First-principles data

Crystal & Symmetry & Case & Method & Remark & Result & experiment \\
\hline
MgZn4Te5 & I-4m2 & Ga substituting for Zn (site 1 of 2), 1 in 12 & r2SCAN meta-GGA & - & lattice constant a 4.385 Å; lattice constant c 31.17 Å; mean distance from the doped site to its 4 nearest neighbours 2.789 Å; change in volume per atom 1.389 % & - \\
monoclinic BaGeS$_3$ & P2$_1$/c, No. 14 & - & r2SCAN+rVV10 & - & volume 27 Å³/atom & - \\
P63/mmc Co(10-11) on C2/c Pd5B2(201) & - & - & r2SCAN+rVV10 & - & work of separation 3.90 J/m²; shortest distance across 2.03 Å; contact potential 0.0436 eV & - \\
SrEuMgWO6 & F-43m & - & r2SCAN meta-GGA & - & computed band gap 0.4 eV & - \\
orthorhombic AlLa$_2$Rh$_2$ & Cmce, No. 64 & - & r2SCAN meta-GGA & - & resistivity times mean free path along worst axis 18.2 ×10⁻¹⁶ Ω m² & - \\
monoclinic Co(H$_2$PO$_4$)$_2$·2H$_2$O & P2$_1$/c, No. 14 & - & r2SCAN+U+rVV10 & - & elastic constant (C44) 34.8 GPa; elastic constant (C55) 26.3 GPa; elastic constant (C66) 27.0 GPa; elastic constant (C15) -12.7 GPa; elastic constant (C25) -6.4 GPa; elastic constant (C35) -19.5 GPa & - \\
CaCN$_2$(01$\bar{1}$2)/InSe(0001) (P6$_3$/mmc) interface & - & - & r2SCAN+rVV10 & - & work of separation 0.321 J/m²; shortest distance across 3.22 Å; interface dipole -0.145 eV & - \\
chernovite-(Y) (AsO$_4$Y) & - & O vacancy (V$_{O}$), in the growth limit that most favours this defect & r2SCAN with HSE06 band edges & further charges may be stable & formation energy with Fermi level at valence band top (charge +2) -2.98 eV; formation energy with Fermi level at valence band top (charge +1) -1.25 eV; formation energy with Fermi level at valence band top (charge 0) 0.56 eV & - \\
orthorhombic BaF$_4$MoO & Pbcm, No. 57 & - & r2SCAN+U & - & electrons per atom (filled shells, Ba 5p) 6.0; band centre from the valence band top (filled shells, Ba 5p) -11.71 eV; electrons per atom (filled shells, Mo 4d) 3.6; band centre from the valence band top (filled shells, Mo 4d) -3.92 eV; electrons per atom (filled shells, O 2p) 4.9; band centre from the valence band top (filled shells, O 2p) -4.16 eV & - \\
TiNb2O7 & Cm & - & r2SCAN meta-GGA & - & refractive indices for light polarised (at θ = 67° from z and φ = 180° from x) 2.253; refractive indices for light polarised (along b) 2.310; refractive indices for light polarised (at θ = 23° from z and φ = 0° from x) 2.343 & TiNb2O7 (alloy, C2/m): refractive index = 2.37 (at 589 nm, spectroscopic ellipsometry) \\
BaPtAs & P-6m2 & - & r2SCAN+rVV10 & - & colour CIELAB (L*) 77; colour CIELAB (a*) 0.00; colour CIELAB (b*) 16; colour CIELAB (C*) 16 & - \\
hexagonal B$_2$Mg & - & S atom occupying a B lattice site (S$_{B}$), 1/48 substitution & r2SCAN meta-GGA & - & substitution energy -0.2 eV & - \\
quadruple perovskite Cu$_3$Fe$_4$GdO$_{12}$ & - & - & r2SCAN+U & - & density 6.30 g/cm³; energy above competing phases 35 meV/atom & - \\
orthorhombic F$_8$Mg$_2$SrV & Cmmm, No. 65 & - & r2SCAN + spin-orbit coupling & - & spin magnetisation 0.22 T & - \\
tetragonal Ag$_2$AlGaLa & P4/nmm, No. 129 & - & r2SCAN meta-GGA & - & volume 21 Å³/atom & - \\
trigonal GeO$_2$ & P$\bar{3}$m1, No. 164 & - & r2SCAN+D3(BJ) & - & lowest optical phonon at the zone centre (negative if imaginary) 431.1 cm⁻¹ & - \\